Computed values

Calculations on Na7Fe2O2Cl9 (C2/m, monoclinic) with r2SCAN+U yield an average volume per atom of 22.1 Å^3/atom.

With r2SCAN, we obtain for the lithium manganese hydride LiMn2H4 (Fd-3m, cubic) an average volume per atom of 7.8 Å^3/atom.

Calculations on NaLi2BO3 (Imm2, orthorhombic) with r2SCAN yield an average volume per atom of 9.3 Å^3/atom. Experimentally, NaLi2BO3 (P21/c) has a volume of 9.78 Å³/atom (diffraction).

Calculations on the tantalum titanium carbide Ta2TiC3 (P-3m1, trigonal) with PBEsol yield an average volume per atom of 10.6 Å^3/atom.

Calculations on the barium hafnium molybdenum oxide Ba2HfMoO6 (P4/mmm, tetragonal) with r2SCAN+U yield an average volume per atom of 14.1 Å^3/atom.

Calculations on the yttrium chromium boride YCrB4 (Cmmm, orthorhombic) (nonmagnetic calculation) with r2SCAN yield an average volume per atom of 9.7 Å^3/atom. When YCrB4 (Pbam) is measured, the volume is 9.87 Å³/atom (diffraction).

Calculations on hexagonal close-packed Y ((11-20) in-plane biaxial strain of -1.5%) with PBE yield an average volume per atom of 32.4 Å^3/atom. As measured, unstrained Y (P63/mmc) has a volume of 33.01 Å³/atom (diffraction).

With r2SCAN+rVV10, we obtain for the barium bismuth telluride Ba2Bi2Te (Immm, orthorhombic) an average volume per atom of 39.6 Å^3/atom.